Calculated properties

Crystal & Symmetry & Case & measured & Functional & Remark & Atomic volume [Å³/atom] \\
\hline
Au$_{5}$As$_{3}$ & Amm2 & - & - & r2SCAN meta-GGA & - & 19.5 \\
RbIrS2 & R-3m & - & - & r2SCAN+D3(BJ)-ATM & - & 20.8 \\
In$_{4}$Sn$_{3}$O$_{12}$ & P1 & - & - & r2SCAN meta-GGA & - & 12.2 \\
In$_{2}$Ga$_{2}$PN$_{2}$Sb & C2 & 1/1 SL & - & MACE-MPA-0 (machine-learned potential) & - & 19.6 \\
La$_{3}$Sc$_{4}$Ga$_{4}$ & Immm & - & - & r2SCAN meta-GGA & - & 25.2 \\
Zr$_{6}$AlGaP & P$\bar{6}$ & - & - & HSEsol & - & 19.7 \\
NaLaNiCuAs$_{2}$ & P$\bar{6}$m2 & 2/2 SL & - & r2SCAN+rVV10 & - & 19.9 \\
anticotunnite Na$_{2}$S & - & - & Na2S (Fm-3m): volume = 23.39 Å³/atom (diffraction) & GGA-PBEsol & - & 21.0 \\
Mn$_{4}$FeCo$_{3}$ & Immm & - & - & r2SCAN meta-GGA & - & 12.1 \\
IrCu$_{5}$ & R32 & ε$_{biax}$ = -1.5% in the (10$\bar{1}$0) plane & - & HSE12s & - & 12.3 \\
V5Al & Cmmm & - & - & r2SCAN+D3(BJ)-ATM & - & 13.4 \\
In$_{5}$Sn$_{2}$ & C2/m & - & - & MACE-MPA-0 (machine-learned potential) & doubtful: it relaxed to a cell whose proportions differ from the given one's by over 8% & 27.4 \\
BeSiN2 & Pmn21 & - & BeSiN2 (Pna21): volume = 8.36 Å³/atom (diffraction) & PET-MAD-S 1.6 (machine-learned potential) & - & 8.5 \\
Y$_{4}$SnTe$_{2}$Se & P2/m & - & - & r2SCAN+rVV10 & - & 28.0 \\
Zr4CrN5 & R-3m & +2.4% uniaxial strain along [0001] & - & PET-OMat-S (machine-learned potential) & - & 11.5 \\
Ca$_{3}$PdAg$_{2}$ & P4/mmm & - & - & BLYP & - & 25.3 \\